First-principles data

Ga<sub>4</sub>MgYb in P-6m2, free carriers (electrons) by r2SCAN + spin-orbit coupling (remark: The undoped crystal's own electrons and holes change the coefficient by 10 μV/K or more up to 10²¹ per cm³ at 300 K, up to 10²¹ at 600 K and up to 10²¹ at 900 K, and the second set's often at heavier doping and lower temperature too. Those values hang on the overlap, and on giving electrons and holes the same relaxation time. r2SCAN can close a real gap. HSE06 gives these bands no gap) → Seebeck coefficient α for a doping density of 1e+18/cm³ at 600 K -54 μV/K, Seebeck coefficient α for a doping density of 1e+19/cm³ at 600 K -54 μV/K, Seebeck coefficient α for a doping density of 1e+20/cm³ at 600 K -53 μV/K, Seebeck coefficient α for a doping density of 1e+21/cm³ at 600 K -46 μV/K
In<sub>2</sub>AuPdZr<sub>2</sub>Mg<sub>2</sub> in P-4m2 by PBEsol+DMFT → largest screened d-shell local moment in the paramagnetic phase 0.005 μ_B, max. d-shell μ<sub>inst</sub> 0.701 μ_B, quasiparticle mass enhancement 1.004
Hf<sub>2</sub>Na<sub>5</sub>F<sub>13</sub> in C2/m, O at the F position, 2d position, fractional coordinates 0, 0.5, 0.5 by r2SCAN with HSE06 band edges → E<sub>ZPL</sub> (electron capture, initial charge 0) 5.17 eV, Franck-Condon shift d<sub>FC</sub> for capture of an electron by a center of charge 0 2.30 eV, average phonon energy for electron capture in charge state 0 39 meV, lower bound on the electron–phonon coupling strength (Huang–Rhys S) for electron capture at defect charge 0 59.5, free-to-bound emission peak (radiative electron capture, initial q = 0) 2.88 eV
HgCdS2 in P-4m2 by r2SCAN+rVV10 → electron effective mass 0.09 m_0
K3Mn2O8 in R-3m by r²SCAN → magnetization M 0.08 μ_B/atom
TlCdScTe3 in P21/m by r2SCAN+rVV10 → Bader volume averaged over Tl sites 31.9 Å3, Bader volume averaged over Cd sites 20.8 Å3, Bader volume averaged over Sc sites 12.2 Å3, Bader volume averaged over Te sites 42.1 Å3
B<sub>6</sub>P<sub>2</sub>AsSb<sub>3</sub> in P3m1 by LDA → cell volume per atom 14.8 Å3/atom
Sn<sub>2</sub>PdNiZr<sub>2</sub> in Pm by r²SCAN → E<sub>form</sub> -0.80 eV/atom
CsC4O3N2H4I in P-1 by r²SCAN → splitting of the top two valence bands 0.05 eV
tetragonal strontium zirconate, Sm at the Sr position by r2SCAN with HSE06 band edges (remark: The perfect crystal gains by a distortion that a defect or a carrier set off in another calculation, so it is probably unstable at 0 K, and these numbers are for the undistorted form; 4f levels left out) → (1+/0) charge transition level above the VBM 5.22 eV, (1+/0) charge transition level below the CBM 0.01 eV
Sc<sub>4</sub>GeS<sub>3</sub> in I4/mmm, (100) face, outermost layer Sc<sub>4</sub>GeS<sub>3</sub>, subsurface Sc<sub>4</sub>GeS<sub>3</sub> by r²SCAN → average surface stress (f<sub>xx</sub> + f<sub>yy</sub>)/2 (positive in tension) 1.7 N/m
Cu2CrV3S8 in R-3m by r2SCAN+rVV10 → largest atom-resolved magnetic moment 2.73 μ_B, magnetization 0.35 T, magnitude of the spin polarization at the Fermi level 93 %, lowest energy among non-FM spin configurations, referenced to FM 24 meV per magnetic atom
B19 TiPt in Pmma, +4.5% uniaxial strain along [010] by r²SCAN → cell length a 4.534 angstrom, cell length b 2.888 angstrom, unit cell dimension c 4.822 angstrom, volumetric mass density 12.78 g/cm3, ⟨d<sub>NN</sub>⟩ 2.737 angstrom, min. Pt–1NN distance 2.737 angstrom [experiment: TiPt (Pmma): a = 4.592, b = 2.761, c = 4.838 Å (powder, on the paper's own axes)]
Al<sub>2</sub>Bi<sub>4</sub>S<sub>9</sub> in P-3c1 by AMSET without the carriers' screening of phonons (r2SCAN's bands fitted to HSE06's, with spin-orbit coupling) → hole mobility at 600 K (AMSET) 13 cm²/(V s), peak thermoelectric power factor (PF) for holes calculated with AMSET at 600 K 3.2 μW/(cm K²), thermoelectric power from AMSET for 10¹⁹ holes/cm³ at 600 K 314 μV/K, ZT_max (p-type, T = 600 K, κ<sub>ph</sub> assumed) 0.17, hole mobility μ<sub>h</sub> at 600 K along the second-highest-mobility axis (AMSET) 11 cm²/(V s), Fröhlich scattering rate for holes in the pristine material at 600 K 193.8 per ps
Bi<sub>6</sub>Au<sub>5</sub> in C2/m by r2SCAN+rVV10 → computed bandgap energy 0.00 eV
MnO (manganese(II) oxide) in P6<sub>3</sub>/mmc by r²SCAN → volumetric mass density 4.76 g/cm3, E<sub>hull</sub> (compound itself excluded from the hull) 31 meV atom⁻¹, cohesive energy of the solid 4.91 eV/atom [experiment: MnO (Fm-3m): cohesive energy = 918.8 kJ/mol (atomization enthalpy from thermochemical formation enthalpies); MnO (rocksalt, Fm-3m): density = 5.45 g/cm³]